[PET-OMat-S (machine-learned potential)] Mg₃HgZn₃S₇ in R3m (remark: without LO-TO splitting): highest phonon wavenumber at q = 0 (without LO–TO splitting) = 382 cm^-1
[r2SCAN] Ba₂Nb₆O₁₅(TeO₃)₂ in C2/m (remark: has imaginary modes; without LO-TO splitting): highest phonon wavenumber at q = 0 (without LO–TO splitting) = 957 cm^-1
[r2SCAN] SrVTeO₆ in P3̄1c (remark: without LO-TO splitting): highest phonon wavenumber at q = 0 (without LO–TO splitting) = 724 cm^-1
[rigid-ion Morse (force field)] Ruddlesden-Popper Sr₂TiO₄, under biaxial strain of +0.5% in the (110) plane (remark: without LO-TO splitting): highest phonon wavenumber at q = 0 (without LO–TO splitting) = 692 cm^-1; vs expt.: unstrained Sr2TiO4 (I4/mmm): highest zone-centre phonon 578 cm⁻¹ (powder, Raman)
[HSEsol] RuNi₂Al₃ in P3̄m1 (remark: without LO-TO splitting): highest phonon wavenumber at q = 0 (without LO–TO splitting) = 375 cm^-1
[PET-OMat-S (machine-learned potential)] FeCoPd₅ in R3m (remark: without LO-TO splitting): highest phonon wavenumber at q = 0 (without LO–TO splitting) = 260 cm^-1
[PBEsol] Ca₃STe₂ in P3̄m1 (remark: without LO-TO splitting): highest phonon wavenumber at q = 0 (without LO–TO splitting) = 254 cm^-1
[PET-OMat-S (machine-learned potential)] Ti₂Co₂Pd₂GaAl in P4̄m2 (remark: without LO-TO splitting): highest phonon wavenumber at q = 0 (without LO–TO splitting) = 298 cm^-1
[PET-OMat-S (machine-learned potential)] Ga₃Al₂As₄Sb in Imm2 (remark: without LO-TO splitting): highest phonon wavenumber at q = 0 (without LO–TO splitting) = 363 cm^-1
[rVV10] β-HgI₂, 0.5 GPa (remark: without LO-TO splitting): highest phonon wavenumber at q = 0 (without LO–TO splitting) = 173 cm^-1; vs expt.: HgI2 (red, P42/nmc) at ambient pressure: highest zone-centre phonon 144 cm⁻¹ (single crystal, B1g mode; some weaker modes not observed, Raman)
[PBEsol] Ta4Sb2AsP in P-3m1 (remark: without LO-TO splitting): highest phonon wavenumber at q = 0 (without LO–TO splitting) = 391 cm^-1
[r2SCAN+U] Ni₂V₂O₇ in P2₁/c (remark: without LO-TO splitting): highest phonon wavenumber at q = 0 (without LO–TO splitting) = 972 cm^-1
[PBEsol] CsFe₂Bi₂ in I4/mmm (remark: without LO-TO splitting): highest phonon wavenumber at q = 0 (without LO–TO splitting) = 229 cm^-1
[SevenNet-l3i5 (machine-learned potential)] Co4Pd3Ni3 in P3m1 (remark: without LO-TO splitting): highest phonon wavenumber at q = 0 (without LO–TO splitting) = 345 cm^-1
[HSEsol] TiRuCoAl in Pmmm (remark: without LO-TO splitting): highest phonon wavenumber at q = 0 (without LO–TO splitting) = 411 cm^-1
[PET-OMat-S (machine-learned potential)] MgCoSn₂ in Cmcm (remark: without LO-TO splitting): highest phonon wavenumber at q = 0 (without LO–TO splitting) = 204 cm^-1